DFT results

| formula | symmetry | system | measured | functional | remark | result |
|---|---|---|---|---|---|---|
| As$_{4}$In$_{8}$P$_{3}$Sb | Pm, No. 6 | - | - | PBEsol | - | lowest optical phonon at the zone centre (negative if imaginary) 31.23 cm⁻¹ |
| MgZn3S4 | Pm | at 300 K | - | r2SCAN | - | lattice thermal conductivity 16 W/(m K); isotopically pure lattice thermal conductivity 17 W/(m K); lattice thermal conductivity in 100 nm grains 6.0 W/(m K); lattice thermal diffusivity 9.0 mm²/s; isochoric heat capacity 1.82 MJ/(m³ K); heat capacity weighted anharmonic linewidth percent of frequency 1.5 |
| BaPbScNbO6 | R3 | - | - | SOGGA | doubtful | hole mass (harmonic mean over directions) 2.682 m_e |
| EuGe3 | P63/mmc | - | - | r2SCAN | - | plasma frequency 5.22 eV; rms Fermi velocity 7.16 ×10⁵ m/s; resistivity times mean free path 14.6 ×10⁻¹⁶ Ω m²; lowest plasma frequency 2.47 eV; highest plasma frequency 8.34 eV; resistivity times mean free path along best axis 6.44 ×10⁻¹⁶ Ω m² |
| AlInS$_{3}$SeZn | P1, No. 1 | - | - | DD-RSH-CAM | - | calculated band gap 3.53 eV |
| BiAsO3 | P2/c | - | - | r²SCANh | - | magnetic moment 0.00 μB/atom |
| B19 VPt | Pmma | +0.8% uniaxial strain along [010] | VPt (Pmma): a = 4.42 Å (on the paper's own axes) | r2SCAN | - | lattice constant a 4.369 Å; lattice constant b 2.702 Å; lattice constant c 4.770 Å; density 14.51 g/cm³; mean distance to the nearest neighbour 2.665 Å; shortest distance from Pt to its first shell of neighbours 2.665 Å |
| Cs$_{2}$S$_{3}$(110)/SnO$_{2}$(110) junction | - | - | - | r²SCAN+rVV10 with HSE06 band edges | - | valence offset (film less substrate) 2.66 eV; conduction offset (film less substrate) 2.22 eV |